DFT results

Q: What does PBEsol give for Cd2STe (space group R3m)?
A: The elastic stiffness c44 is 12.51 GPa, the ν_VRH is 0.360, the longitudinal acoustic velocity (polycrystalline average) is 3.554 km s⁻¹, the speed of sound (shear waves, polycrystal) is 1.661 km s⁻¹ and the elastic-constant Debye temperature T_D is 180.7 K.

Q: What does PBEsol give for wurtzite AlP (space group P63mc)?
A: The elastic stiffness c44 is 35.93 GPa, the highest Gamma-point phonon wavenumber of the calculated cell is 433.2 cm^-1, the ν_VRH is 0.283, the longitudinal acoustic velocity (polycrystalline average) is 7.870 km s⁻¹, the speed of sound (shear waves, polycrystal) is 4.328 km s⁻¹ and the elastic-constant Debye temperature T_D is 525.1 K.
In experiments on AlP (F-43m), the Debye temperature is 687 K (300 K).

Task: estimate the EAM (force field) result for NiPtCo6 (space group P-6m2).
Answer: elastic stiffness c44 66.74 GPa, ν_VRH 0.349, longitudinal acoustic velocity (polycrystalline average) 5.059 km s⁻¹, speed of sound (shear waves, polycrystal) 2.433 km s⁻¹ and elastic-constant Debye temperature T_D 362.3 K

Q: What does PET-MAD-S 1.6 (machine-learned potential) give for Zr3CN2 (space group P-3m1)?
A: The elastic stiffness c44 is 169.2 GPa, the ν_VRH is 0.220, the longitudinal acoustic velocity (polycrystalline average) is 7.708 km s⁻¹, the speed of sound (shear waves, polycrystal) is 4.618 km s⁻¹ and the elastic-constant Debye temperature T_D is 655.8 K.

Q: What does PET-OMAD-S (machine-learned potential) give for chalcopyrite AlAgTe2?
A: The elastic stiffness c44 is 22.29 GPa, the ν_VRH is 0.346, the longitudinal acoustic velocity (polycrystalline average) is 3.582 km s⁻¹, the speed of sound (shear waves, polycrystal) is 1.739 km s⁻¹ and the elastic-constant Debye temperature T_D is 187.2 K.

Q: What does MACE-MPA-0 (machine-learned potential) give for NbHfCN (space group P3m1)?
A: The elastic stiffness c44 is 128.6 GPa, the ν_VRH is 0.259, the longitudinal acoustic velocity (polycrystalline average) is 6.681 km s⁻¹, the speed of sound (shear waves, polycrystal) is 3.810 km s⁻¹ and the elastic-constant Debye temperature T_D is 557.1 K.

Task: estimate the PBEsol result for CoB (space group Pm-3m).
Answer: elastic stiffness c44 124.3 GPa, ν_VRH 0.322, longitudinal acoustic velocity (polycrystalline average) 8.301 km s⁻¹, speed of sound (shear waves, polycrystal) 4.255 km s⁻¹ and elastic-constant Debye temperature T_D 728.2 K
In the lab, CoB (Pnma) shows a Debye temperature of 696 K (calorimetric, low-temperature specific heat).

Q: What does PET-MAD-S 1.6 (machine-learned potential) give for wurtzite BN?
A: The elastic stiffness c44 is 316.3 GPa, the ν_VRH is 0.116, the Vickers hardness (empirical model) is 56.77 GPa, the longitudinal acoustic velocity (polycrystalline average) is 15.73 km s⁻¹, the speed of sound (shear waves, polycrystal) is 10.37 km s⁻¹ and the elastic-constant Debye temperature T_D is 1871 K.
Measurements on it find a Knoop hardness of 34 GPa (wurtzite (w-BN)), a longitudinal speed of sound of 16000 m/s (wurtzite, orientational average, inelastic X-ray scattering), a transverse speed of sound of 11450 m/s, or 11.45 km/s (wurtzite, orientational average, inelastic X-ray scattering) and a Debye temperature of 1460 K (w-BN (wurtzite)). Measurements on BN (cubic, F-43m) find a Poisson's ratio of 0.12 (polycrystal, 298 K).

Q: What does PBEsol give for B2 CdSc?
A: The elastic stiffness c44 is 63.52 GPa, the ν_VRH is 0.293, the longitudinal acoustic velocity (polycrystalline average) is 4.503 km s⁻¹, the speed of sound (shear waves, polycrystal) is 2.435 km s⁻¹ and the elastic-constant Debye temperature T_D is 292.2 K.

Q: What does PET-OMAD-S (machine-learned potential) give for NbC (space group P-6m2) (at the lattice parameters of NbN)?
A: The elastic stiffness c44 is 93.56 GPa, the ν_VRH is 0.326, the longitudinal acoustic velocity (polycrystalline average) is 7.927 km s⁻¹, the speed of sound (shear waves, polycrystal) is 4.032 km s⁻¹ and the elastic-constant Debye temperature T_D is 611.1 K.
In experiments on unstrained NbC (Fm-3m), the Poisson's ratio is 0.22 (experiment of Brown et al. 1966). In experiments on unstrained NbC (NaCl type, Fm-3m), the Debye temperature is 740 K (from elastic constants).

Task: estimate the PBEsol result for fcc Li.
Answer: elastic stiffness c44 11.65 GPa and ν_VRH 0.319
Measurements on Li (Im-3m) find a Poisson's ratio of 0.362.

Task: estimate the PET-OMat-S (machine-learned potential) result for MoRuRhAl (space group P4mm).
Answer: elastic stiffness c44 143.6 GPa, ν_VRH 0.290, longitudinal acoustic velocity (polycrystalline average) 6.248 km s⁻¹, speed of sound (shear waves, polycrystal) 3.400 km s⁻¹ and elastic-constant Debye temperature T_D 466.7 K

Task: estimate the PET-OMAD-S (machine-learned potential) result for NbTaC2 (space group R-3m).
Answer: elastic stiffness c44 186.9 GPa, ν_VRH 0.287, longitudinal acoustic velocity (polycrystalline average) 6.540 km s⁻¹, speed of sound (shear waves, polycrystal) 3.572 km s⁻¹ and elastic-constant Debye temperature T_D 533.5 K

Task: estimate the MACE-MPA-0 (machine-learned potential) result for Zn4ZrBi2As2 (space group P4/mmm).
Answer: elastic stiffness c44 11.33 GPa

Task: estimate the PBEsol result for HgZnSe2 (space group P3m1).
Answer: elastic stiffness c44 16.89 GPa, ν_VRH 0.347, longitudinal acoustic velocity (polycrystalline average) 3.429 km s⁻¹, speed of sound (shear waves, polycrystal) 1.658 km s⁻¹ and elastic-constant Debye temperature T_D 188.3 K

Task: estimate the PBEsol result for B2 OsTi.
Answer: elastic stiffness c44 126.5 GPa, ν_VRH 0.274, longitudinal acoustic velocity (polycrystalline average) 5.793 km s⁻¹, speed of sound (shear waves, polycrystal) 3.234 km s⁻¹ and elastic-constant Debye temperature T_D 441.2 K

Q: What does PET-OMAD-S (machine-learned potential) give for Cu3Pt2 (space group P-3m1)?
A: The elastic stiffness c44 is 4.29 GPa and the ν_VRH is 0.440.

Task: estimate the PBEsol result for SnPb2S2Se (space group I4/mmm).
Answer: elastic stiffness c44 16.80 GPa, ν_VRH 0.276, longitudinal acoustic velocity (polycrystalline average) 3.688 km s⁻¹, speed of sound (shear waves, polycrystal) 2.051 km s⁻¹ and elastic-constant Debye temperature T_D 230.3 K

Q: What does PBEsol give for B2 RuTi (at 3 GPa)?
A: The elastic stiffness c44 is 98.81 GPa, the ν_VRH is 0.288, the longitudinal acoustic velocity (polycrystalline average) is 6.800 km s⁻¹, the speed of sound (shear waves, polycrystal) is 3.709 km s⁻¹ and the elastic-constant Debye temperature T_D is 511.8 K.

Q: What does r2SCAN give for face-centered cubic Ir?
A: The elastic stiffness c44 is 277.0 GPa, the directionally averaged bare plasma frequency is 10.79 eV, the product of resistivity and electron mean free path, averaged over directions is 3.733 10⁻¹⁶ Ω m², the ν_VRH is 0.239, the longitudinal acoustic velocity (polycrystalline average) is 5.572 km s⁻¹ and the speed of sound (shear waves, polycrystal) is 3.263 km s⁻¹.
When it is measured, the C44 is 256 GPa (single crystal, 300 K), the Poisson's ratio is 0.26 (fcc, 298 K, annealed), the longitudinal speed of sound is 5380 m/s, or 5.38 km/s (fcc, 293 K) and the transverse speed of sound is 3050 m/s, or 3.05 km/s (fcc). When Ir (Fm-3m) is measured, the product of resistivity and mean free path is 3.8 10⁻¹⁶ Ω m² (film, 295 K, by Fuchs' model, Fuchs-Sondheimer fit of resistivity against thickness).

Q: What does r2SCAN give for Au (space group Fm-3m)?
A: The elastic stiffness c44 is 26.14 GPa, the directionally averaged bare plasma frequency is 9.143 eV, the product of resistivity and electron mean free path, averaged over directions is 8.508 10⁻¹⁶ Ω m², the ν_VRH is 0.443, the longitudinal acoustic velocity (polycrystalline average) is 3.096 km s⁻¹ and the speed of sound (shear waves, polycrystal) is 0.993 km s⁻¹.
When it is measured, the C44 is 42 GPa (cubic, single crystal, 296.5 K), the plasma energy is 9 eV, the Poisson's ratio is 0.44 (fcc), the longitudinal speed of sound is 3240 m/s (293 K, hard-drawn) and the transverse speed of sound is 1200 m/s (293 K, hard drawn).